First-principles data

Compound, Symmetry, Case, measured, Theory, Remark, Result
Ti2TaW2N5, P3m1, -, -, LDA, -, "near-Fermi-level density of states (DOS, window half-width ≈ 0.2 eV) 0.388 states/eV per atom"
HfIn₂ intermetallic, No. 65, -, -, rMS-RPBEl, -, "near-Fermi-level density of states (DOS, window half-width ≈ 0.2 eV) 0.363 states/eV per atom"
V2GaC, P63/mmc, -, -, HSE12, -, "near-Fermi-level density of states (DOS, window half-width ≈ 0.2 eV) 0.374 states/eV per atom"
SrMgLi₂Ga₂ intermetallic, No. 164, -, -, OFR2, -, "near-Fermi-level density of states (DOS, window half-width ≈ 0.2 eV) 0.458 states/eV per atom"
Mg₂Cu intermetallic, No. 225, in the Mg₂Ni lattice, -, rSCAN, -, "near-Fermi-level density of states (DOS, window half-width ≈ 0.2 eV) 0.433 states/eV per atom; ⟨vF⟩ 10.06 10⁵ m/s"
Nb₂Rh intermetallic, No. 140, "(1 0 0) surface, 6.2 Å thin film", -, PBEsol, -, "near-Fermi-level density of states (DOS, window half-width ≈ 0.2 eV) 1.379 states/eV per atom"
NiAs-type TiS, -, "(101̄0) biaxial strain, ε∥ = -2.4%, ε⊥ = 0", -, r2SCAN, "doubtful: the average over energy may be far from the value at the Fermi level itself, and can even change the other way", "near-Fermi-level density of states (DOS, window half-width ≈ 0.2 eV) 0.593 states/eV per atom"
Mg₂RuGa₃ intermetallic, No. 166, (0001)-plane biaxial strain: -2%, -, HSE06, -, "near-Fermi-level density of states (DOS, window half-width ≈ 0.2 eV) 0.266 states/eV per atom; E_strained − E_unstrained 7.757 meV per atom; half-trace of the in-plane stress tensor (compression negative) -4.009 GPa"
TaV₅C₆ (tantalum vanadium carbide), No. 12, "(0 1 0) surface, 8.9 Å thin film", -, MS1, -, "near-Fermi-level density of states (DOS, window half-width ≈ 0.2 eV) 0.441 states/eV per atom"
BaSc₂As₂ (barium scandium arsenide), No. 139, "(1 0 0) surface, 4.4 Å thin film", -, vdW-DF3-opt1, -, "near-Fermi-level density of states (DOS, window half-width ≈ 0.2 eV) 1.317 states/eV per atom"
Ta₂V₃Cr intermetallic, No. 166, -, -, HSE06, -, "near-Fermi-level density of states (DOS, window half-width ≈ 0.2 eV) 0.367 states/eV per atom"
Mg2HfZn3, P4/mmm, -, -, r2SCAN, -, "near-Fermi-level density of states (DOS, window half-width ≈ 0.2 eV) 0.358 states/eV per atom; direction-averaged Drude plasma frequency 4.813 eV; ħω_p,ab 5.155 eV; free-carrier plasma energy in the c direction 4.042 eV; direction-averaged ρλ 15.30 10⁻¹⁶ Ω m²; ρλ figure of merit for basal-plane transport 13.75 10⁻¹⁶ Ω m²"
ErNiAs (erbium nickel arsenide), No. 216, -, -, N12, -, "near-Fermi-level density of states (DOS, window half-width ≈ 0.2 eV) 2.596 states/eV per atom; ⟨vF⟩ 0.586 10⁵ m/s; spin polarization near the Fermi level -90.97 %; maximum atom-resolved spin moment 2.542 μ_B"
NbAl intermetallic, No. 11, -, -, MS-B86bl, -, "near-Fermi-level density of states (DOS, window half-width ≈ 0.2 eV) 0.543 states/eV per atom; ⟨vF⟩ 4.060 10⁵ m/s"
FeCoB₂ (iron cobalt boride), No. 38, (100)-plane biaxial strain: +1%, -, optB86b-vdW, -, "near-Fermi-level density of states (DOS, window half-width ≈ 0.2 eV) 0.657 states/eV per atom; ⟨vF⟩ 2.059 10⁵ m/s; spin polarization near the Fermi level -30.14 %; maximum atom-resolved spin moment 0.905 μ_B"
RhNi₇ intermetallic, No. 225, -, -, PBEsol+SOC, -, "near-Fermi-level density of states (DOS, window half-width ≈ 0.2 eV) 1.740 states/eV per atom; maximum atom-resolved spin moment 0.761 μ_B; maximum absolute m_orb over all atomic sites 0.064 μ_B"
Mg₆Ir₂Au intermetallic, No. 164, -, -, SCAN+rVV10, -, "near-Fermi-level density of states (DOS, window half-width ≈ 0.2 eV) 0.379 states/eV per atom"
AlGaNSb, No. 26, -, -, LDA, -, "near-Fermi-level density of states (DOS, window half-width ≈ 0.2 eV) 0.198 states/eV per atom"
SrMgIn₄Pd₂ intermetallic, No. 71, -, -, HISS, -, "near-Fermi-level density of states (DOS, window half-width ≈ 0.2 eV) 0.325 states/eV per atom"
MnFe₂CoNi₂ intermetallic, No. 123, "(1 1 0) surface, 5.2 Å thin film", -, SOGGA, -, "near-Fermi-level density of states (DOS, window half-width ≈ 0.2 eV) 1.041 states/eV per atom; spin polarization near the Fermi level -46.44 %; maximum atom-resolved spin moment 3.842 μ_B"
double perovskite WCuSr₂O₆, -, -, "ordered moment = 0.57 μB (for Cu, at 3 K, by neutron diffraction, on a powder)", PBEsol, -, "near-Fermi-level density of states (DOS, window half-width ≈ 0.2 eV) 0.176 states/eV per atom; spin polarization near the Fermi level -15.64 %; maximum atom-resolved spin moment 0.558 μ_B"
SrAuSi (strontium gold silicide), No. 194, -, -, HSE06, -, "near-Fermi-level density of states (DOS, window half-width ≈ 0.2 eV) 0.586 states/eV per atom"
MgTi₄C₂P, No. 187, -, -, OFR2, -, "near-Fermi-level density of states (DOS, window half-width ≈ 0.2 eV) 0.685 states/eV per atom"
RhPtGe (rhodium platinum germanide), No. 216, -, -, LDA, -, "near-Fermi-level density of states (DOS, window half-width ≈ 0.2 eV) 0.356 states/eV per atom; ⟨vF⟩ 8.146 10⁵ m/s"